We ran r2SCAN on AuGa (Pnma, no. 62) and found that its V(300 K) is 18.06 Å3/atom, its mass density at 300 K is 12.26 g/cm3, its bulk modulus without zero-point or thermal effects is 101 GPa, its 0 K bulk modulus is 98 GPa, its 300 K bulk modulus is 86 GPa and its Cp at 300 K is 50.8 J/(mol K). Experiment gives it a volume of 17.14 Å³/atom (diffraction). When In3GaO6 (Ia-3, no. 206) is calculated with r2SCAN, the V(300 K) is 12.39 Å3/atom, the mass density at 300 K is 6.84 g/cm3, the bulk modulus without zero-point or thermal effects is 177 GPa, the 0 K bulk modulus is 172 GPa, the 300 K bulk modulus is 170 GPa and the Cp at 300 K is 199 J/(mol K). When orthorhombic MgGeN2 is calculated with r2SCAN, the V(300 K) is 11.85 Å3/atom, the mass density at 300 K is 4.38 g/cm3, the bulk modulus without zero-point or thermal effects is 162 GPa, the 0 K bulk modulus is 158 GPa, the 300 K bulk modulus is 157 GPa and the Cp at 300 K is 68.8 J/(mol K). In the lab, it shows a density of 4.41 g/cm³ (X-ray density, X-ray powder diffraction). We ran r2SCAN on MgS (F-43m, no. 216) and found that its V(300 K) is 22.88 Å3/atom, its mass density at 300 K is 2.05 g/cm3, its bulk modulus without zero-point or thermal effects is 60 GPa, its 0 K bulk modulus is 59 GPa, its 300 K bulk modulus is 58 GPa and its Cp at 300 K is 43.8 J/(mol K). Experiment gives MgS (Fm-3m) a volume of 17.61 Å³/atom (diffraction), a density of 2.7 g/cm³, a bulk modulus of 78.9 GPa (powder, high-pressure equation of state) and a heat capacity of 45.6 J/(mol K) (298.15 K, evaluated compilation). When X1 phase Y2SiO5 is calculated with r2SCAN, the V(300 K) is 12.62 Å3/atom, the mass density at 300 K is 4.70 g/cm3, the bulk modulus without zero-point or thermal effects is 151 GPa, the 0 K bulk modulus is 146 GPa, the 300 K bulk modulus is 145 GPa and the Cp at 300 K is 145.6 J/(mol K). Experiment gives Y2SiO5 (C2/c) a volume of 13.83 Å³/atom (diffraction) and a bulk modulus of 108 GPa (polycrystal, impulse excitation). Experiment gives Y2SiO5 (monoclinic C2/c) a density of 4.44 g/cm³ (single crystal). We ran r2SCAN on Bi4Si3O12 (I-43d) and found that its V(300 K) is 14.56 Å3/atom, its mass density at 300 K is 6.68 g/cm3, its bulk modulus without zero-point or thermal effects is 66 GPa, its 0 K bulk modulus is 63 GPa, its 300 K bulk modulus is 62 GPa and its Cp at 300 K is 346 J/(mol K). Experimentally, it has a volume of 14.38 Å³/atom (diffraction), a density of 6.6 g/cm³ (eulytite) and a heat capacity of 354.7 J/(mol K) (single crystal, 298 K). We ran r2SCAN on YIr3B2 (P6/mmm, no. 191) and found that its V(300 K) is 13.50 Å3/atom, its mass density at 300 K is 14.08 g/cm3, its bulk modulus without zero-point or thermal effects is 261 GPa, its 0 K bulk modulus is 257 GPa, its 300 K bulk modulus is 252 GPa and its Cp at 300 K is 133.8 J/(mol K). In experiments on YIr3B2 (C2/m), the volume is 13.18 Å³/atom (diffraction). We ran r2SCAN on Nb4O5 (P42/nmc, no. 137) and found that its V(300 K) is 11.96 Å3/atom, its mass density at 300 K is 6.97 g/cm3, its bulk modulus without zero-point or thermal effects is 247 GPa, its 0 K bulk modulus is 242 GPa, its 300 K bulk modulus is 240 GPa and its Cp at 300 K is 175.5 J/(mol K). Experiment gives Nb4O5 (P42/nmc) a volume of 11.83 Å³/atom (diffraction). When Mn3V2O8 (Cmce) is calculated with r²SCAN+U, the V(300 K) is 12.03 Å3/atom, the mass density at 300 K is 4.19 g/cm3, the bulk modulus without zero-point or thermal effects is 112 GPa, the 0 K bulk modulus is 110 GPa, the 300 K bulk modulus is 109 GPa and the Cp at 300 K is 250 J/(mol K). In experiments on Mn3V2O8 (Cmce), the volume is 11.96 Å³/atom (153 K, diffraction) and the bulk modulus is 116 GPa (high-pressure XRD to 12 GPa). We ran r²SCAN+rVV10 on Cd2TeSe (P-4m2, no. 115) and found that its V(300 K) is 31.52 Å3/atom, its mass density at 300 K is 5.68 g/cm3, its bulk modulus without zero-point or thermal effects is 48 GPa, its 0 K bulk modulus is 47 GPa, its 300 K bulk modulus is 47 GPa and its Cp at 300 K is 97.2 J/(mol K). We ran r2SCAN on Cu2Nb8O21 (C2/m) and found that its V(300 K) is 11.09 Å3/atom, its mass density at 300 K is 5.82 g/cm3, its bulk modulus without zero-point or thermal effects is 225 GPa, its 0 K bulk modulus is 219 GPa, its 300 K bulk modulus is 216 GPa and its Cp at 300 K is 583 J/(mol K). Experiment gives Cu2Nb8O21 (C2/m) a volume of 10.94 Å³/atom (223 K, diffraction). We ran r2SCAN on high-pressure clinoenstatite (MgSiO3) (C2/c, no. 15) and found that its V(300 K) is 10.24 Å3/atom, its mass density at 300 K is 3.26 g/cm3, its bulk modulus without zero-point or thermal effects is 111 GPa, its 0 K bulk modulus is 103 GPa, its 300 K bulk modulus is 96 GPa and its Cp at 300 K is 81.5 J/(mol K). When MgSiO3 (C2/c) is measured, the bulk modulus is 104 GPa (clinoenstatite HP-C2/c, high-pressure phase). When MgSiO3 (Pbca) is measured, the volume is 10.40 Å³/atom (diffraction). When MgSiO3 (enstatite, Pbca) is measured, the heat capacity is 81.95 J/(mol K) (298 K). When MgSiO3 (phase not stated) is measured, the density is 3.192 g/cm³ (298 K, monoclinic crystals). When chalcopyrite AgGaSe2 (I-42d) is calculated with r2SCAN, the V(300 K) is 25.06 Å3/atom, the mass density at 300 K is 5.56 g/cm3, the bulk modulus without zero-point or thermal effects is 58 GPa, the 0 K bulk modulus is 56 GPa, the 300 K bulk modulus is 56 GPa and the Cp at 300 K is 95.6 J/(mol K). Experiment gives AgGaSe2 (I-42d) a volume of 24.26 Å³/atom (diffraction), a density of 5.7 g/cm³ (chalcopyrite, 298 K) and a bulk modulus of 59.8 GPa (chalcopyrite). We ran r2SCAN on α-Ta2C and found that its V(300 K) is 13.89 Å3/atom, its mass density at 300 K is 14.91 g/cm3, its bulk modulus without zero-point or thermal effects is 272 GPa, its 0 K bulk modulus is 269 GPa, its 300 K bulk modulus is 266 GPa and its Cp at 300 K is 60.3 J/(mol K). When it is measured, the volume is 13.77 Å³/atom (293 K, diffraction), the density is 15.1 g/cm³ (298 K) and the heat capacity is 60.95 J/(mol K) (298.15 K). When ScNiGa2 (Cmcm) is calculated with r2SCAN, the V(300 K) is 15.49 Å3/atom, the mass density at 300 K is 6.52 g/cm3, the bulk modulus without zero-point or thermal effects is 118 GPa, the 0 K bulk modulus is 116 GPa, the 300 K bulk modulus is 112 GPa and the Cp at 300 K is 96.4 J/(mol K). Experimentally, ScNiGa2 (Cmcm) has a volume of 15.59 Å³/atom (diffraction). We ran r2SCAN on L10 FeNi and found that its V(300 K) is 11.31 Å3/atom, its mass density at 300 K is 8.41 g/cm3, its bulk modulus without zero-point or thermal effects is 194 GPa, its 0 K bulk modulus is 189 GPa, its 300 K bulk modulus is 183 GPa and its Cp at 300 K is 47.8 J/(mol K). Experiment gives it a volume of 11.49 Å³/atom (diffraction). Experiment gives FeNi (tetrataenite, P4/mmm) a density of 8.28 g/cm³. We ran r2SCAN on CaSc2O4 (Pnma, no. 62) and found that its V(300 K) is 11.89 Å3/atom, its mass density at 300 K is 3.87 g/cm3, its bulk modulus without zero-point or thermal effects is 156 GPa, its 0 K bulk modulus is 152 GPa, its 300 K bulk modulus is 150 GPa and its Cp at 300 K is 140.0 J/(mol K). In experiments on CaSc2O4 (Pnma), the volume is 11.80 Å³/atom (diffraction) and the density is 3.89 g/cm³. When BaZn (Pm-3m, no. 221) is calculated with r2SCAN, the V(300 K) is 34.63 Å3/atom, the mass density at 300 K is 4.86 g/cm3, the bulk modulus without zero-point or thermal effects is 23 GPa, the 0 K bulk modulus is 22 GPa, the 300 K bulk modulus is 21 GPa and the Cp at 300 K is 51.6 J/(mol K). We ran r²SCAN+rVV10 on PtTe2 (P-3m1) and found that its V(300 K) is 25.27 Å3/atom, its mass density at 300 K is 9.86 g/cm3, its bulk modulus without zero-point or thermal effects is 45 GPa, its Cp at 300 K is 74.1 J/(mol K), its mass-specific heat capacity at 300 K is 0.164 J g⁻¹ K⁻¹ and its electronic specific heat Cel is 0.9 J/(mol K). Experiment gives it a volume of 24.43 Å³/atom (diffraction), a density of 9.8 g/cm³ (CdI2 type, single crystal, slightly Pt-deficient, trace S, hydrostatic weighing) and a heat capacity of 75.51 J/(mol K) (301 K). We ran r2SCAN on Sr7Zr(BO3)6 (R-3, no. 148) and found that its V(300 K) is 13.50 Å3/atom, its mass density at 300 K is 4.06 g/cm3, its bulk modulus without zero-point or thermal effects is 45 GPa, its Cp at 300 K is 554 J/(mol K) and its mass-specific heat capacity at 300 K is 0.523 J g⁻¹ K⁻¹. We ran r2SCAN on LaCu2In (Fm-3m) and found that its V(300 K) is 20.53 Å3/atom, its mass density at 300 K is 7.70 g/cm3, its bulk modulus without zero-point or thermal effects is 78 GPa, its 0 K bulk modulus is 77 GPa, its 300 K bulk modulus is 72 GPa and its Cp at 300 K is 104.0 J/(mol K). In experiments on it, the volume is 20.04 Å³/atom (diffraction). When Cu2MgSiS4 (Pmn21) is calculated with r2SCAN, the V(300 K) is 18.85 Å3/atom, the mass density at 300 K is 3.39 g/cm3, the bulk modulus without zero-point or thermal effects is 80 GPa, the 0 K bulk modulus is 78 GPa, the 300 K bulk modulus is 76 GPa and the Cp at 300 K is 176.0 J/(mol K). In experiments on it, the volume is 18.83 Å³/atom (293 K, diffraction) and the density is 3.392 g/cm³ (orthorhombic, from X-ray cell). When pyrite-type NiS2 (Pa-3, no. 205) is calculated with r2SCAN, the V(300 K) is 15.59 Å3/atom, the mass density at 300 K is 4.36 g/cm3, the bulk modulus without zero-point or thermal effects is 94 GPa, the 0 K bulk modulus is 92 GPa, the 300 K bulk modulus is 89 GPa and the Cp at 300 K is 66.6 J/(mol K). When it is measured, the volume is 15.24 Å³/atom (135 K, diffraction), the density is 4.46 g/cm³ (vaesite, Ni-saturated phase, X-ray lattice data), the bulk modulus is 109 GPa (vaesite, isothermal, linear P-V fit to 4 GPa, static compression) and the heat capacity is 70.6 J/(mol K) (298 K). We ran r²SCAN+rVV10 on sphalerite-type CdSe and found that its V(300 K) is 28.49 Å3/atom, its mass density at 300 K is 5.58 g/cm3, its bulk modulus without zero-point or thermal effects is 54 GPa, its 0 K bulk modulus is 54 GPa, its 300 K bulk modulus is 53 GPa and its Cp at 300 K is 48.2 J/(mol K). Experiment gives it a density of 5.655 g/cm³ (zincblende, 300 K). Experiment gives CdSe (P63mc) a volume of 28.05 Å³/atom (diffraction), a bulk modulus of 55 GPa and a heat capacity of 48.8 J/(mol K) (300 K). We ran r2SCAN on Ca6HfO8 (Fm-3m) and found that its V(300 K) is 14.62 Å3/atom, its mass density at 300 K is 4.14 g/cm3, its bulk modulus without zero-point or thermal effects is 109 GPa, its 0 K bulk modulus is 106 GPa, its 300 K bulk modulus is 104 GPa and its Cp at 300 K is 314 J/(mol K). We ran r2SCAN on 8H-ZnS and found that its V(300 K) is 19.75 Å3/atom, its mass density at 300 K is 4.10 g/cm3, its bulk modulus without zero-point or thermal effects is 78 GPa, its 0 K bulk modulus is 77 GPa, its 300 K bulk modulus is 76 GPa and its Cp at 300 K is 45.4 J/(mol K). When it is measured, the volume is 19.71 Å³/atom (8-layer polytype, diffraction). When ZnS (F-43m) is measured, the bulk modulus is 77.1 GPa and the heat capacity is 44.8 J/(mol K) (300 K, multispectral grade, hot isostatically pressed). When ZnS (phase not stated) is measured, the density is 4.09 g/cm³ (Irtran 2). We ran r²SCAN+rVV10 on 3R-MoSe2 and found that its V(300 K) is 20.81 Å3/atom, its mass density at 300 K is 6.75 g/cm3, its bulk modulus without zero-point or thermal effects is 37 GPa, its 0 K bulk modulus is 36 GPa, its 300 K bulk modulus is 34 GPa and its Cp at 300 K is 68.7 J/(mol K). Experiment gives MoSe2 (P63/mmc) a bulk modulus of 45.7 GPa and a heat capacity of 68.61 J/(mol K) (298.15 K, adiabatic calorimetry). Experiment gives MoSe2 (hexagonal, P63/mmc) a density of 6.9 g/cm³ (298 K). We ran r2SCAN on InAlN2 (Pmc21, no. 26) and found that its V(300 K) is 12.87 Å3/atom, its mass density at 300 K is 5.48 g/cm3, its bulk modulus without zero-point or thermal effects is 172 GPa, its 0 K bulk modulus is 168 GPa, its 300 K bulk modulus is 167 GPa and its Cp at 300 K is 70.0 J/(mol K). We ran r2SCAN on α-Mg2GeO4 and found that its V(300 K) is 11.04 Å3/atom, its mass density at 300 K is 3.98 g/cm3, its bulk modulus without zero-point or thermal effects is 121 GPa, its 0 K bulk modulus is 117 GPa, its 300 K bulk modulus is 115 GPa and its Cp at 300 K is 128.8 J/(mol K). As measured, it has a density of 4.04 g/cm³ (olivine) and a bulk modulus of 120 GPa (Brillouin spectroscopy). As measured, Mg2GeO4 (Fd-3m) has a volume of 10.01 Å³/atom (diffraction). We ran r²SCAN+rVV10 on 1T-SnS2 and found that its V(300 K) is 23.34 Å3/atom, its mass density at 300 K is 4.34 g/cm3, its bulk modulus without zero-point or thermal effects is 25 GPa, its 0 K bulk modulus is 24 GPa, its 300 K bulk modulus is 22 GPa and its Cp at 300 K is 68.1 J/(mol K). Experiment gives it a density of 4.5 g/cm³ (hexagonal), a bulk modulus of 27.9 GPa and a heat capacity of 70.12 J/(mol K) (298 K). When wurtzite InAs (P63mc) is calculated with r²SCAN+rVV10, the V(300 K) is 28.27 Å3/atom, the mass density at 300 K is 5.57 g/cm3, the bulk modulus without zero-point or thermal effects is 60 GPa, the 0 K bulk modulus is 59 GPa, the 300 K bulk modulus is 58 GPa and the Cp at 300 K is 47.6 J/(mol K). When InAs (F-43m) is measured, the volume is 27.79 Å³/atom (diffraction), the density is 5.67 g/cm³ and the bulk modulus is 58 GPa (300 K). When InAs (zincblende, F-43m) is measured, the heat capacity is 47.6 J/(mol K) (single crystal, 298 K). We ran r2SCAN on Ba2MnZn2As2O2 (I4/mmm, no. 139) and found that its V(300 K) is 19.64 Å3/atom, its mass density at 300 K is 6.03 g/cm3, its bulk modulus without zero-point or thermal effects is 64 GPa, its 0 K bulk modulus is 62 GPa, its 300 K bulk modulus is 60 GPa and its Cp at 300 K is 215.1 J/(mol K).